Computed values

Ba3Ta2O8 (barium tantalum oxide) [R-3m], conduction-band electrons; HSE06 + spin-orbit coupling; Seebeck coefficient at 600 K (doping 1e+18 per cm³) -477 μV/K; Seebeck coefficient at 600 K (doping 1e+19 per cm³) -282 μV/K; Seebeck coefficient at 600 K (doping 1e+20 per cm³) -113 μV/K
CaTa2O6 [Pnma]; DFT-PBEsol (remark: of the electrons alone, at long wavelengths); refractive index 2.24; birefringence 0.207
hexagonal LaBr3; r²SCANh; energy of formation -2.37 eV/atom; vs measured: formation enthalpy -907.09 kJ/mol (298 K)
NaLiTiTeO6 [R3]; r²SCAN+D3(BJ)-ATM; calculated band gap 3.31 eV
Na3PtRh3O8 (sodium platinum rhodium oxide) [R-3m]; r²SCAN shifted to the HSE06 gap; refractive index at 589 nm (across c) 2.54; refractive index at 589 nm (along c) 2.10
TiMnAs2 (titanium manganese arsenide) [P-3m1]; DFT-r2SCAN; plasma frequency 4.28 eV; rms Fermi velocity 5.34 ×10⁵ m/s; resistivity times mean free path 15.0 ×10⁻¹⁶ Ω m²; lowest plasma frequency 4.23 eV; highest plasma frequency 4.37 eV; resistivity times mean free path along best axis 14.9 ×10⁻¹⁶ Ω m²
BaTa in contact with a-Al2O3; DFT-r2SCAN (remark: a learned potential made the glass; this method failed a lab check: effective work function on HfO₂); effective work function 3.258 eV
Mg-In compound Mg2In5 [I4/mmm]; DFT-r2SCAN; plasma frequency 4.48 eV; rms Fermi velocity 8.78 ×10⁵ m/s; resistivity times mean free path 23.0 ×10⁻¹⁶ Ω m²; lowest plasma frequency 3.64 eV; highest plasma frequency 4.84 eV; resistivity times mean free path along best axis 20.3 ×10⁻¹⁶ Ω m²
KFe(CO3)2 [R-3]; r²SCAN+U; nearest neighbours (C–O) 1.28 Å; nearest neighbours (Fe–O) 2.02 Å; nearest neighbours (K–O) 2.72 Å
CaF2 [Fm-3m], F vacancy, in the growth that favours it most; r²SCAN with HSE06 band edges; formation energy with Fermi level at valence band top (charge +1) -6.76 eV; formation energy with Fermi level at valence band top (charge 0) 0.67 eV; formation energy with Fermi level at valence band top (charge -1) 9.22 eV
ordered In0.5Ga0.5P [P3m1]; DFT-PBEsol (remark: without LO-TO splitting); top optical phonon 352 cm-1; vs measured: In0.5Ga0.5P (alloy, F-43m): highest zone-centre phonon 372 cm⁻¹ (infrared transmission)
Ca2YS3 (calcium yttrium sulfide) [P-3m1], +3% uniaxial strain along [0001]; PET-OMat-S (machine-learned potential); lowest optical phonon at the zone centre (negative if imaginary) 109.3 cm⁻¹
DyCoC2 (dysprosium cobalt carbide) [Amm2]; DFT-r2SCAN; states at the Fermi level per eV per atom of its element (Dy 5d) 0.24; states at the Fermi level per eV per atom of its element (Co 3d) 0.78; states at the Fermi level per eV per atom of its element (C 2p) 0.13
interface between NiAl(110) and orthorhombic perovskite-structured CaTiO3(001); r²SCAN+rVV10 with HSE06 band edges; electron barrier 0.03 eV
Sr2Pt5B4 (strontium platinum boride) [C2/m]; DFT-r2SCAN; permittivity at 633 nm (ε1) 2.7; permittivity at 633 nm (ε2) 15
C18H15FO [Pc]; r²SCAN+rVV10 shifted to the HSE06 gap; refractive index at long wavelengths 1.79; electronic permittivity 3.20; refractive index at 589 nm 1.84; birefringence at long wavelengths 0.168; birefringence at 589 nm 0.200; Abbe number 21
cubic spinel ZnGa2O4, Zn_Ga center, in the growth that favours it most; r²SCAN with HSE06 band edges (remark: further charges may be stable); formation energy with Fermi level at valence band top (charge 0) 1.41 eV; formation energy with Fermi level at valence band top (charge -1) 3.12 eV
Mg-Hf-Pt compound MgHf3Pt2 [P4/mmm]; DFT-PBEsol; volume 18.4 Å³/atom
omega-phase Ti; DFT-r2SCAN; zero point swelling 0.46 % of volume; volume at 300 K 17.33 Å³/atom; density at 300 K 4.59 g/cm³; static bulk modulus 88 GPa; bulk modulus at 0 K 89 GPa; bulk modulus at 300 K 88 GPa; vs measured: bulk modulus 107 GPa (equation of state from high pressure-temperature diffraction); Ti (P63/mmc): volume 17.66 Å³/atom (diffraction); Ti (α, hexagonal, P63/mmc): density 4.5 g/cm³
Ag2ClF2 [Fddd]; DFT-r2SCAN; energy above hull 10 meV/atom; cohesive energy 2.80 eV/atom; density 5.70 g/cm³
GdNiSb [F-43m]; DFT-r2SCAN; mean phonon frequency 133 cm-1; Debye temperature of the mean phonon frequency 255 K; widest phonon gap 0 cm-1; zero point energy 24.7 meV/atom; isochoric specific heat at 298 K 0.214 J/(g K)
AgNO3 [R3c]; DFT-HSE06; calculated band gap 3.58 eV
RbTbS2 (rubidium terbium sulfide) [R-3m], at 300 K; r²SCAN+rVV10; lattice thermal conductivity 4.5 W/(m K); isotopically pure lattice thermal conductivity 4.6 W/(m K); lattice thermal conductivity in 100 nm grains 3.3 W/(m K); lattice thermal diffusivity 3.2 mm²/s; isochoric heat capacity 1.44 MJ/(m³ K); heat capacity weighted anharmonic linewidth percent of frequency 1.6
ordered Mg0.8Cd0.2Te [I-4]; r²SCAN+rVV10; shear modulus 13 GPa; Young's modulus 36 GPa
CaPdSeO6 [P312]; DFT-r2SCAN (remark: signs depend on the cell's orientation); second-harmonic coefficient (d22) 18.4 pm/V
BaIn2P2 (barium indium phosphide) [P6_3/mmc]; DFT-r2SCAN; shear modulus 35 GPa; Young's modulus 85 GPa
Y4Hf3O12 (yttrium hafnium oxide) [P-1], Cl_O center, site 2i at 0.48 0.12 0.41; DFT-HSE06 (remark: further charges may be stable); transition level above valence band (+1/0) 4.94 eV; transition level below conduction band (+1/0) 1.17 eV; transition level above valence band (0/-1) 4.95 eV; transition level below conduction band (0/-1) 1.17 eV
MnCr2VO6 (manganese chromium vanadium oxide) [P1]; r²SCAN+U; electrons per atom (filled shells, Mn 3d) 5.1; band centre from the valence band top (filled shells, Mn 3d) -3.02 eV; electrons per atom (filled shells, Cr 3d) 4.1; band centre from the valence band top (filled shells, Cr 3d) -3.18 eV; electrons per atom (filled shells, V 3d) 2.9; band centre from the valence band top (filled shells, V 3d) -3.81 eV
Ti-V-Rh-Ga compound TiVRhGa [F-43m]; DFT (LDA); density of states within about 0.4 eV of the Fermi level 0.575 states/eV per atom; spin polarisation near the Fermi level -32.33 %; largest spin moment on one atom 2.067 μB
Ba-Mg-Zn compound BaMg6Zn4 [P-6m2], Cu_Zn center (8-fold site), 1 in 12; DFT-r2SCAN; density of states within about 0.4 eV of the Fermi level 0.402 states/eV per atom
Ca-Pd-In compound CaPdIn4 [Cmcm]; DFT-r2SCAN; highest phonon energy 23 meV
FeSc3O6 (iron scandium oxide) [Pcca]; r²SCAN+U; calculated least direct gap 2.63 eV